CdZn₃Mg₂S₂Se₄ (space group P1), -1.5% (100) biaxial strain
functional: DFT-PBEsol
strain energy per atom: 3.501 meV/atom
average of the two in-plane principal stresses (tension taken as positive): -1.620 GPa

K3ScIn2O6 (space group C2/m)
functional: DFT-r2SCAN
In quadrupolar coupling magnitude: 109 MHz
max. NQR freq. (In): 18.1 MHz

SnMg (space group C2/m)
functional: DFT-r2SCAN
volume-specific absorption cross-section σ_abs/V of a small sphere in H₂O (400–700 nm): 8.5 μm²/μm³
volume-specific absorption cross-section σ_abs/V of a small sphere in H₂O (700–1350 nm): 3.8 μm²/μm³

GaN covered by Zr₀.₇Sc₀.₃O₁.₁₃N₀.₄₈
functional: dielectric-dependent PBE0
remark: a learned potential made the glass
calculated band-gap energy of the gate insulator: 3.915 eV

Zn4SeS2Te (space group I-4), -1% biaxial strain in the (100) plane
functional: DFT-PBEsol
cell volume per atom: 22 A^3/atom

Cs₂S₃ (space group Cmc2₁), n-type carriers
functional: HSE06 with spin–orbit coupling
peak thermoelectric power factor per relaxation time at room temperature: 5.4 ×10¹⁰ W/(m K² s)
peak thermoelectric power factor per relaxation time at 600 K: 15 ×10¹⁰ W/(m K² s)
peak thermoelectric power factor per relaxation time at 900 K: 25 ×10¹⁰ W/(m K² s)

ordered Hf₀.₅Ti₁.₅Ru (space group P4/mmm)
functional: DFT-r2SCAN
5d orbital population per Hf atom (occupied states): 3.3
occupied Hf 5d band center relative to the Fermi level: -1.38 eV
3d orbital population per Ti atom (occupied states): 2.8
occupied Ti 3d band center relative to the Fermi level: -2.04 eV
4d orbital population per Ru atom (occupied states): 7.4
occupied Ru 4d band center relative to the Fermi level: -2.87 eV

In₂PbTl₂I₆ (space group C2/m)
functional: r²SCAN+rVV10
In quadrupolar coupling magnitude: 15.3 MHz
max. NQR freq. (In): 2.54 MHz

BiPd₂Te (space group Pbcm)
functional: DFT-r2SCAN
average Bader volume of Pd: 18.8 Å³
average Bader volume of Bi: 25.3 Å³
average Bader volume of Te: 25.9 Å³

KIF₆ (space group R-3)
functional: r²SCAN shifted to the HSE06 gap with spin–orbit coupling
direct absorption onset at α = 1 μm⁻¹: 4.76 eV
calculated absorption onset relative to the band gap: 0.02 eV
direct absorption onset at α = 10 μm⁻¹: 4.76 eV
linear absorption coefficient (direct transitions, 589 nm): 0.00 per μm
ideal solar conversion efficiency of a 0.5 micron thick PV cell without phonon-assisted absorption: 0.0 %

BiTeCl (space group P6₃mc)
functional: r²SCAN+rVV10
calculated minimum direct band gap with spin-orbit coupling: 0.64 eV
measured: band gap = 0.77 eV (an absorption edge that doping may raise slightly, at 5 K, by infrared transmission, on thin flakes)

AlZn₂O₂N (space group Cmc2₁), nitrogen-site vacancy
functional: DD-RSH-CAM
charge-state transition level (3+/+) referenced to the VBM: 1.80 eV
charge-state transition level (3+/+) under the CBM: 2.61 eV

Amm2 BaTiO₃(100)/I4₁/a BaWO₄(001) junction
functional: r²SCAN+rVV10 with HSE06 band edges
VBO (BaTiO₃ relative to BaWO₄): 1.25 eV
CBO (BaTiO₃ relative to BaWO₄): -1.46 eV

Y₂GeO₅ (space group C2/c)
functional: DFT-r2SCAN
bulk modulus (K): 79.4 GPa

TiPoO₄ (space group P2/c)
functional: r²SCANh
ε(0): 130

MnAlGe (space group Pnma)
functional: DFT-r2SCAN
F_vib(50 K): 36 meV/atom
F_vib(100 K): 33 meV/atom
F_vib(200 K): 18 meV/atom
F_vib(298 K): -8 meV/atom
F_vib(600 K): -130 meV/atom
F_vib(1000 K): -350 meV/atom

triclinic Mg₂B₂O₅, nitrogen-for-oxygen substitution, 2i position, fractional coordinates 0.06, 0.86, 0.3
functional: r²SCAN with HSE06 band edges
unpaired-electron count n_unp at a net charge of 0: 1
unpaired-electron count n_unp at a net charge of -1: 0.00

PbPd₅Co₂SeS (114) surface (space group I4mm)
functional: DFT-r2SCAN
surface formation energy: 0.9 J/m2

SnZn₅Nd₂ (space group Cmcm)
functional: DFT-r2SCAN
median phonon energy weighted by contribution to the resistivity at 77 K: 10 meV

Ni8Zn (space group I4/mmm)
functional: DFT-r2SCAN
modulus of elasticity in shear: 95.7 GPa
Young's modulus (Y): 249 GPa
Poisson's ratio (μ): 0.30
density ρ: 9.22 g/cc
bulk modulus (K): 208 GPa
universal anisotropic index: 1.0

Ca6PtAg (space group Amm2), +1.5% uniaxial strain along [010]
functional: DFT-PBEsol
density of states within about 0.2 eV of the Fermi energy: 0.769 states/eV per atom
strain energy per atom: 0.518 meV/atom
tension-positive uniaxial stress: 0.376 GPa

zinc-blende AlP (space group F-43m)
functional: DFT-PBEsol
density ρ: 2.35 g/cc
measured: density = 2.4 g/cm³ (cubic, 300 K)

W3MoSe2S6 (space group P-6m2)
functional: r²SCAN+rVV10 and r²SCAN
averaged LO-phonon energy ELO: 37 meV

Ta₅Si₃F (space group P6₃/mcm)
functional: DFT-r2SCAN
formation energy per atom: -0.7 eV atom⁻¹